Calculations on Au$_2$PdSb$_6$ (P$\bar{3}$1m) with r2SCAN+rVV10 yield an imaginary dielectric function ε$_2$ (interband only) at 3 eV of 11 and an imaginary dielectric function ε$_2$ (interband only) at 5 eV of 5.2.
With r2SCAN+rVV10, we obtain for Er$_2$SmCs$_3$Se$_6$ (C2/m) an electron effective mass for density of states calculations of 1.2 m₀, a conduction-band effective DOS at 300 K of 3.1e+19 cm⁻³, an energy separation to the next conduction band of 0.51 eV, a hole eff. mass of 0.77 m₀, a density of states effective mass of holes of 1.5 m₀ and an effective valence band density of states (300 K) of 4.5e+19 cm⁻³.
With HSE06 hybrid DFT, we obtain for HfAg$_2$Cl$_6$ (R$\bar{3}$) a computed minimum vertical band gap of 4.613 eV.
With r2SCAN meta-GGA, we obtain for Ga$_3$In$_3$CuGe$_2$ (P$\bar{6}$2m) a Fermi-level DOS projected onto Cu 3d orbitals (per eV per Cu atom) of 0.093, a Fermi-level DOS projected onto In 5s orbitals (per eV per In atom) of 0.13, a Fermi-level DOS projected onto In 5p orbitals (per eV per In atom) of 0.21, a Fermi-level DOS projected onto Ga 4s orbitals (per eV per Ga atom) of 0.15, a Fermi-level DOS projected onto Ga 4p orbitals (per eV per Ga atom) of 0.24 and a Fermi-level DOS projected onto Ge 4s orbitals (per eV per Ge atom) of 0.067.
Calculations on conduction electrons in InLiSi$_2$O$_6$ clinopyroxene with HSE06 + SOC yield a maximum PF/τ at 300 K of 2.8 ×10¹⁰ W/(m K² s), a maximum PF/τ at 600 K of 7.8 ×10¹⁰ W/(m K² s) and a maximum PF/τ at 900 K of 14 ×10¹⁰ W/(m K² s).
With r2SCAN meta-GGA, we obtain for PtPd$_{14}$Fe (Amm2) a local magnetic moment on Fe of 3.61 μB and a local magnetic moment on Pt of 0.51 μB.
Calculations on Zn$_4$HgTe$_5$ (I$\bar{4}$m2) with DFT (PBEsol) yield a lowest ω$_{opt}$(Γ) (< 0 if imaginary) of 25.04 cm^-1.
With HSE06 hybrid DFT, we obtain for LuAsO$_3$ (R3m) a computed E$_{gap}$ of 5.59 eV.
With r2SCAN+U, we obtain for MnCrTi3(PO4)6 (P1) a K/μ of 2.20, a v$_l$ of 7.65 km s⁻¹, a transverse sound velocity of 4.07 km s⁻¹, an average elastic wave velocity v$_m$ of 4.55 km s⁻¹, a Debye temperature of 582 K and a minimal lattice thermal conductivity (k$_{min}$) of 1.6 W m⁻¹ K⁻¹.
Calculations on ReTbBa$_2$O$_6$ (Fm$\bar{3}$m) with r2SCAN meta-GGA (remark: 4f levels left out) yield a computed E$_{gap}$ of 0.00 eV.
With r2SCAN meta-GGA, we obtain for ZnMg$_2$O$_3$ (Cmc2$_1$) a 3d orbital population per Zn atom (occupied states) of 9.9, an occupied Zn 3d band center relative to the valence band maximum of -3.88 eV, a 2p orbital population per O atom (occupied states) of 5.5 and an occupied O 2p band center relative to the valence band maximum of -1.84 eV.
With HSE06 hybrid DFT, we obtain for AuCuKBr$_6$ (P1) a computed minimum direct band gap of 1.91 eV and a computed band gap with SOC of 1.83 eV.
With HSE06 hybrid DFT, we obtain for C$_{18}$H$_{12}$N$_2$O$_2$ (P$\bar{1}$) a computed minimum direct band gap of 1.81 eV and a computed band gap with SOC of 1.81 eV. When C18H12N2O2 (P-1) is measured, the optical gap is 2.1 eV (film, UV-Vis absorption onset).
With r2SCAN meta-GGA, we obtain for Al$_3$Mg$_4$ (P6/mmm) an electric field gradient (EFG) V$_{zz}$ at aluminum nuclei of 1.31 ×10²¹ V/m², an EFG asymmetry (Al) of 0.37, an absolute value of the nuclear quadrupole coupling constant of aluminum of 4.63 MHz and a highest-frequency Al NQR line of 1.36 MHz.
With r2SCAN+rVV10, we obtain for glassy Si$_{0.63}$Mg$_{0.24}$B$_{0.13}$O$_{1.695}$ (remark: a learned potential made the glass) a longitudinal elastic wave speed of 5.74 km s⁻¹ and a shear sound velocity of 3.31 km s⁻¹.
Calculations on Au$_2$SrBa (Amm2) with r2SCAN meta-GGA yield a shortest Au–Au distance of 3.04 angstrom, a NN Sr–Au separation of 3.33 angstrom and a NN Ba–Au separation of 3.35 angstrom.
Calculations on C$_{14}$H$_8$CuF$_4$O$_5$ (P$\bar{1}$) with r2SCAN+rVV10 shifted to the HSE06 gap yield a static index of refraction (electronic only) of 1.67, a high-frequency relative permittivity of 2.79, a n at 589 nm of 1.70, a Δn(λ → ∞) of 0.219, a Δn(589 nm) of 0.240 and an Abbe number V$_d$ of 28.
With r2SCAN+rVV10, we obtain for Sn$_2$MnTe$_3$ (Pnma) a distance to the convex hull of 82 meV atom⁻¹, a cohesive energy E$_c$ of 3.28 eV atom⁻¹, a density of 5.84 g/cm^3 and a formation energy with SOC of -0.285 eV atom⁻¹.
Calculations on ZrTiSe2Te2 (P3m1) with vdW-DF2 yield a ΔH$_f$ of -1.00 eV atom⁻¹.
Calculations on NiZrSi$_2$ (P4/nmm) with r2SCAN meta-GGA yield a D(E) averaged from about 0.2 eV below to about 0.2 eV above E$_F$ of 0.588 states/eV per atom, an isotropic shear modulus μ (Hill approximation) of 89.85 GPa, an aggregate Young's modulus Y (VRH) of 222.3 GPa, a stiffness matrix element C11 of 249.7 GPa, a stiffness matrix element C12 of 81.04 GPa and a stiffness matrix element C13 of 104.5 GPa.
With HSE06 + SOC, we obtain for conduction electrons in AgLaSrTe$_2$S (Cmcm) a peak τ-scaled power factor σS²/τ at 600 K under the constraint abs(S) ≥ 100 μV K⁻¹ of 9.9 ×10¹⁰ W/(m K² s).
With r2SCAN meta-GGA, we obtain for chalcopyrite AlGaP$_2$ a longitudinal piezoelectric e constant maximised over direction of 0.08 C/m², a maximum d$_{33}$ over all directions of 0.5 pC/N, a maximum shear piezoelectric coefficient d of 0.9 pC/N, a magnitude of the hydrostatic piezoelectric strain constant of 0.0 pC/N, a max. longitudinal piezo voltage constant g of 5.9 mV m/N and a maximum k_t² of 0.0 %.
With r2SCAN+rVV10 with HSE06 band edges, we obtain for Te$_{Ge}$ in GeSb$_2$Te$_4$ (R3m) (at the allowed chemical potentials that minimize its formation energy) (remark: further charges may be stable) a formation energy (E$_F$ = E$_g$/2) of 0.97 eV.
Calculations on GaScY$_2$N$_4$ (Pmmm) with r2SCAN meta-GGA yield a V/N of 12.8 Å^3/atom.